Computed values

La4Bi2SbN2 [C2/m] was studied in r2SCAN+rVV10, where its shear modulus G equals 24.6 GPa, its modulus of elasticity equals 63.6 GPa, its ν equals 0.29, its mass density equals 7.20 g cm⁻³, its B equals 50.2 GPa and its AU equals 0.48.

C6H2Cl2INO2 [Pnma, no. 62] was studied in r2SCAN+rVV10, where its Vzz at the O nucleus equals -22.3 ×10²¹ V/m², its asymmetry parameter of the electric field gradient at O equals 0.56, its O NQCC (absolute value) equals 13.8 MHz, its maximum oxygen nuclear quadrupole resonance (NQR) frequency equals 3.92 MHz, its Vzz at the N nucleus equals -2.27 ×10²¹ V/m² and its asymmetry parameter of the electric field gradient at N equals 0.21.

Within r2SCAN meta-GGA, Sc2Co2Zn [Immm] is found to have a logarithmic volume derivative of the magnetic moment of 3.08 and a B of 109 GPa.

sodium hexachloroplumbate [R-3, no. 148] was studied in r2SCAN+rVV10, where its average net Bader charge per Na atom equals 0.88 e, its average net Bader charge per Pb atom equals 1.75 e and its average net Bader charge per Cl atom equals -0.59 e.

Within r2SCAN + spin-orbit coupling, electrons in NaBC6H3F5 [P21] is found to have a 600 K Seebeck coefficient when doped to 1e+18 carriers per cubic centimeter of -537 μV/K, a 600 K Seebeck coefficient when doped to 1e+19 carriers per cubic centimeter of -340 μV/K and a 600 K Seebeck coefficient when doped to 1e+20 carriers per cubic centimeter of -156 μV/K.

Cs6PbCl8 [R-3] was studied in HSE06 hybrid DFT, where its computed band gap equals 5.45 eV.

Within r2SCAN meta-GGA, ordered Mg1.5Zn3.5Ga [R-3m, no. 166] is found to have a Zn 3d orbital occupancy per atom of 10, a band center ε_3d − EF of occupied Zn states of -8.10 eV, a Ga 4s orbital occupancy per atom of 1.5, a band center ε_4s − EF of occupied Ga states of -6.75 eV, a Ga 4p orbital occupancy per atom of 3.2 and a band center ε_4p − EF of occupied Ga states of -4.12 eV.

barium bismuth fluoride (Ba5Bi3F) [I4/mcm, no. 140] (absolute temperature 300 K) was studied in r2SCAN+rVV10, where its κL along a in a single 100 nm grain equals 0.42 W/(m K), its intragranular κ_lat along the b axis (grain size 100 nm) equals 0.42 W/(m K) and its phonon thermal conductivity in the c direction inside one 100 nm grain equals 0.40 W/(m K).

Within r2SCAN meta-GGA, La4AuGa12 intermetallic [Im-3m, no. 229] is found to have a Vzz at the La nucleus of 7.93 ×10²¹ V/m², an asymmetry parameter of the electric field gradient at La of 0.00, a La NQCC (absolute value) of 39.5 MHz, a maximum lanthanum nuclear quadrupole resonance (NQR) frequency of 8.46 MHz and a Vzz at the Au nucleus of 0.00 ×10²¹ V/m².

Within N12-SX, mercury tantalum oxide (HgTa2O6) [P4_2/mnm, no. 136] is found to have an atomic volume of 12.9 Å³/atom.

Zr3PdAl3Ge2 [P-62m] was studied in r2SCAN meta-GGA, where its average volume of zirconium atoms by Bader partitioning equals 15.4 Å3, its average volume of palladium atoms by Bader partitioning equals 28.4 Å3, its average volume of aluminum atoms by Bader partitioning equals 10.1 Å3 and its average volume of germanium atoms by Bader partitioning equals 26.1 Å3.

Within r2SCAN+rVV10 with HSE06 band edges, InGa3N4(010) [Cm] [wurtzite (11-20)] on top of AlP(110) [F-43m], coincidence cell 2 is found to have a valence-band offset (InGa3N4 minus AlP) of -0.847 eV and a conduction-band offset (InGa3N4 minus AlP) of -0.924 eV.

Cu3Te2O6I2 [C2/m, no. 12] was studied in r2SCAN+rVV10, where its size of the spin moment per copper atom with spin-orbit interaction included equals 0.58 μB.

Within r2SCAN meta-GGA, magnesium zinc silicide (Mg2ZnSi2) [P-1, no. 2] is found to have an absorption cross section per unit volume of a small sphere in water from 400 to 700 nm of 6.3 μm²/μm³ and an absorption cross section per unit volume of a small sphere in water from 700 to 1350 nm of 3.8 μm²/μm³.

Within r2SCAN + spin-orbit coupling, rubidium aluminum telluride (RbAlTe2) [I4/mcm, no. 140] is found to have an energy separation of the spin-split valence bands of 0.00 meV, a linear-in-k valence-band spin-splitting parameter of 0.00 eV Å, a CB spin splitting of 0.00 meV and a conduction-band spin-splitting constant α of 0.00 eV Å.

CuMo on amorphous Al2O3 was studied in r2SCAN meta-GGA (remark: a learned potential made the glass; this method failed a lab check: effective work function on HfO₂), where its effective metal work function equals 3.948 eV.

L12-ordered PtFe3 was studied in revTPSS, where its lattice parameter along the a axis equals 3.687 Å. In experiments on it, a = 3.727 Å.

Within RPBE, the (10-10) surface plane of Tc3Co intermetallic [P6_3/mmc, no. 194] is found to have an adsorption energy of intact N2 (RPBE) of -0.61 eV.

Within r2SCAN+rVV10, TaGe2(0001) [P6_222]/KLaS2(0001) [R-3m] (remark: this method failed a lab check: work of separation) is found to have an interfacial work of separation of 0.26 J m⁻².

Within r2SCAN meta-GGA, strontium ruthenium osmium oxide (SrRuOsO6) [P312, no. 149] (absolute temperature 300 K) is found to have a cubic anharmonicity of the forces at classical thermal amplitudes as a percentage of the harmonic term of 17, a four-phonon scattering as a percentage of all scattering of heat-carrying phonons of 5 and a wave-like tunneling share of κL in percent of 3.

Within r2SCAN meta-GGA, ScNi intermetallic [Cmcm, no. 63] is found to have an atomic volume of 16.3 Å³/atom. When ScNi (Pm-3m) is measured, the volume is 15.94 Å³/atom (diffraction).

cesium gold rhodium fluoride (Cs2AuRhF6) [Fm-3m, no. 225] (in the unit cell of Cs2AgRhF6) was studied in DFT (PBEsol), where its median energy of optical excitations equals 2.961 eV.

amorphous cobalt-boron-phosphorus (81 at.% Co, 10 at.% B and 9 at.% P) was studied in r2SCAN meta-GGA (remark: a learned potential made the glass), where its harmonic vibrational heat capacity per unit mass at 500 K equals 0.461 J/(g K) and its harmonic vibrational heat capacity per unit mass at 600 K equals 0.467 J/(g K).

zirconium tin nitride (Zr6SnN) [R-3, no. 148] was studied in r2SCAN meta-GGA, where its average net Bader charge per Zr atom equals 0.61 e, its average net Bader charge per Sn atom equals -1.62 e and its average net Bader charge per N atom equals -2.04 e.

Within DFT (PBEsol), orthorhombic SnWO4 (ε_biax = +0.75% in the (100) plane) is found to have a lowest zone-center optical phonon frequency (negative if imaginary) of 25.75 cm⁻¹.

Zn5Ga7 [C2/m] was studied in r2SCAN meta-GGA, where its R at λ = 450 nm equals 85 %, its R at λ = 550 nm equals 84 %, its R at λ = 633 nm equals 83 % and its R at λ = 650 nm equals 83 %.

Conduction electrons in bismuth aluminum bromide (BiAlBr6) [P-1, no. 2] was studied in r2SCAN + spin-orbit coupling, where its 300 K Seebeck coefficient when doped to 1e+18 carriers per cubic centimeter equals -607 μV/K, its 300 K Seebeck coefficient when doped to 1e+19 carriers per cubic centimeter equals -409 μV/K, its 300 K Seebeck coefficient when doped to 1e+20 carriers per cubic centimeter equals -217 μV/K and its 300 K Seebeck coefficient when doped to 1e+21 carriers per cubic centimeter equals -42 μV/K.

Within r2SCAN meta-GGA, barium titanium iridium oxide (BaTiIrO6) [P312, no. 149] is found to have a nearest-neighbour Ir–O distance of 1.93 Å, a nearest-neighbour Ti–O distance of 1.96 Å and a nearest-neighbour Ba–O distance of 2.68 Å.

strontium cadmium chloride (SrCd3Cl8) [R-3m, no. 166] was studied in r2SCAN+rVV10, where its convex hull distance ΔE_hull equals 48 meV atom⁻¹, its energy of cohesion equals 3.13 eV per atom and its mass density equals 3.74 g cm⁻³.

radium titanium oxide (RaTiO3) [Pm-3m, no. 221] (in the unit cell of RaHfO3) was studied in DFT (PBEsol), where its lowest zone-center optical phonon frequency (negative if imaginary) equals -408.5 cm⁻¹, its average high-frequency dielectric constant equals 7.252, its directionally averaged long-wavelength refractive index equals 2.693 and its linear birefringence (e-ray index minus o-ray index) equals 0.000.

silver rhodium sulfide (AgRhS2) [P2_1/m, no. 11] was studied in r2SCAN meta-GGA, where its bulk modulus B0 equals 98 GPa.

LaYAuGe [Amm2] was studied in mBEEF, where its atomic volume equals 25.6 Å³/atom.